Compound & Space group & Functional & Remark & Result & experimental value \\
\hline
BiCuOSe & P4/nmm & MS2 & - & longitudinal sound speed 3.87 km/s; shear sound velocity 1.98 km/s; Debye temperature θ$_D$ 255 K & longitudinal speed of sound 3290 m/s, transverse speed of sound 1.9 km/s (polycrystal, 295 K, ultrasonic pulse-echo), Debye temperature 243 K (298 K, from elastic constants) \\
fluorite CaF$_2$ & - & MS2 & - & longitudinal sound speed 6.69 km/s; shear sound velocity 3.66 km/s; Debye temperature θ$_D$ 507 K & longitudinal speed of sound 6.68 km/s (fluorite, isotropic polycrystal average), transverse speed of sound 3.62 km/s (fluorite, isotropic polycrystal average), Debye temperature 474 K (from Debye-type fit to thermal expansion) \\
rock-salt KCl & Fm-3m & BLYP & - & longitudinal sound speed 3.82 km/s; shear sound velocity 2.21 km/s; Debye temperature θ$_D$ 223 K & longitudinal speed of sound 3.92 km/s (298 K), transverse speed of sound 2.19 km/s (300 K, isotropic average from single-crystal constants), Debye temperature 230 K (sylvite) \\
Ga$_4$Mn & Im$\bar{3}$m & r2SCAN+D4 & - & longitudinal sound speed 5.35 km/s; shear sound velocity 3.28 km/s; Debye temperature θ$_D$ 418 K & Debye temperature 389 K (cubic PtHg4 type, calorimetric, relaxation calorimetry) \\
melt-quenched amorphous Si$_{0.8}$B$_{0.2}$O$_{0.706}$N$_{0.796}$ & - & r2SCAN+rVV10 & a learned potential made the glass; the cells have voids & longitudinal speed of sound 8.09 km/s; shear-wave velocity V$_S$ 4.74 km/s & - \\